First-principles data

NaLi3O in R3m / r2SCAN / V/N 16.4 Å^3/atom
orthorhombic CuCsS in Cmcm, No. 63 / r2SCAN+rVV10 / formation energy -0.89 eV atom⁻¹
SnC2O6 in C2 / HSE06@PBE / calculated E_gap 4.62 eV
LiPtIn2 in Fm-3m, (110) surface / r2SCAN / WF 3.83 eV
rhombohedral AlSbI6 in R-3, No. 148 / r2SCAN+rVV10 / crystal density 5.19 g/cm^3 / signed distance to the hull of all other phases (positive above) 108 meV per atom / cohesion energy 2.35 eV atom⁻¹ [measured: AlSbI6 (monoclinic): density = 4.39 g/cm³ (calculated from X-ray cell)]
tetragonal GaB2N2P in I-4m2, No. 119 / r2SCAN / V/N 9.6 Å^3/atom
trigonal AlGaScN3 in P3m1, No. 156 / MACE-MPA-0 (machine-learned potential) / lowest zone-center optical phonon frequency (negative if imaginary) 111.9 cm⁻¹
TiRhIrAl in P4mm / PBEsol (remark: doubtful: the cell is unstable against strain in DFT) / C11 152.8 GPa / C12 310.5 GPa / C13 177.1 GPa / C33 363.9 GPa / C44 96.02 GPa
YNiGa in Pnma / r2SCAN / crystal density 6.75 g/cm^3 / signed distance to the hull of all other phases (positive above) -27 meV per atom / cohesion energy 4.53 eV atom⁻¹ / D(EF) 0.60 per eV per atom
orthorhombic V2Nb3Si3 in Cmcm, No. 63, no spin / r2SCAN / V/N 14.7 Å^3/atom
rhombohedral Pb2Pd3Se2 in R-3m, No. 166 / PBEsol, quasi-harmonic to first order / αL (directional mean, 300 K, PBEsol) 16.7 10⁻⁶/K / DFT-PBEsol average linear TEC in the range 300–1000 K 16.7 10⁻⁶/K / thermodynamic Gruneisen parameter γth from PBEsol at T = 300 K 1.73
hexagonal RuCrBa2O6 in P63mc, No. 186 / r2SCAN+U / crystal density 6.50 g/cm^3 / signed distance to the hull of all other phases (positive above) -40 meV per atom
rhombohedral Mo2Rb3Cl9 in R3m, No. 160 / PBE / V/N 29.2 Å^3/atom [measured: Mo2Rb3Cl9 (P63/mmc): volume = 27.00 Å³/atom (diffraction)]
tetragonal Sc2BSi2 in I4/mmm, No. 139 / PET-OMAD-S (machine-learned potential) / formation energy -0.12 eV atom⁻¹
tetragonal Pb2Pd2Sr in I4/mmm, No. 139 / r2SCAN / V/N 25.9 Å^3/atom
trigonal WSnO4 in P3121, No. 152 / PBE / crystal density 4.44 g/cm^3 / signed distance to the hull of all other phases (positive above) 17 meV per atom / cohesion energy 5.89 eV atom⁻¹